First-principles data

r²SCAN+rVV10 predicts that Na3Nd3ZrSe8 (R-3m) has a volume of 28 Å³/atom.
PBEsol+D3(BJ) predicts that Cs2KRbS2 (P-4m2) has a volume of 37 Å³/atom.
r²SCAN gives Zr5WZn2 (#139) a volume of 20 Å³/atom.
r²SCAN gives Rb2K2AuBr2Cl (P2/m) (+3.6% biaxial strain in the (001) plane) a volume of 39 Å³/atom.
r²SCAN+rVV10 gives Zn2Sc2S5 (#9) a volume of 21 Å³/atom.
GGA-PBEsol gives ordered Ga0.25In0.75As (#10) (P = 6 GPa) a volume of 20 Å³/atom.
r²SCAN gives barite-type BaSeO4 a volume of 16 Å³/atom. When BaSeO4 (Pnma) is measured, the volume is 15.63 Å³/atom (293 K, diffraction).
TM predicts that MgHgSe2 (I-42d) (+1% uniaxial strain along [001]) has a volume of 27 Å³/atom.